Q: What does HSE06+D3 give for rhombohedral AsCl3 (arsenic trichloride) in R-3, rhombohedral (at 6 GPa) (remark: without LO-TO splitting)?
A: The highest Γ-point phonon frequency is 403 cm-1.

Experiment gives HfO2 (P21/c) at ambient pressure a highest zone-centre phonon of 773 cm⁻¹ (Raman scattering).
Q: What does GGA-PBEsol give for polar orthorhombic hafnium oxide in Pca21, orthorhombic (at 5 GPa) (remark: without LO-TO splitting)?
A: The highest Γ-point phonon frequency is 753 cm-1.

Task: estimate the PBE0 result for monoclinic LuZnF5 in C2/c, monoclinic (remark: without LO-TO splitting).
Answer: highest Γ-point phonon frequency 550 cm-1

Task: estimate the GGA-PBEsol result for tetragonal CdZnS2 in P-4m2, tetragonal (+1.6% biaxial strain in the (110) plane, other dimensions held) (remark: without LO-TO splitting).
Answer: highest Γ-point phonon frequency 303 cm-1

Experiment gives SnO2 (rutile, P42/mnm) a highest zone-centre phonon of 779.5 cm⁻¹ (powder, 80 K, Raman spectroscopy).
Task: estimate the GGA-PBEsol result for SnO2 in Ima2 (remark: doubtful: it relaxed to a cell whose proportions differ from the given one's by over 8%; without LO-TO splitting).
Answer: highest Γ-point phonon frequency 839 cm-1

Task: estimate the rVV10 result for UO2Cl2 in R-3m (remark: without LO-TO splitting).
Answer: highest Γ-point phonon frequency 908 cm-1

Q: What does r²SCAN give for Ca2AuN in Cmcm (remark: without LO-TO splitting)?
A: The highest Γ-point phonon frequency is 470 cm-1.

Q: What does r²SCAN give for monoclinic Li2YBiTe4 in P2/m, monoclinic (remark: without LO-TO splitting)?
A: The highest Γ-point phonon frequency is 206 cm-1.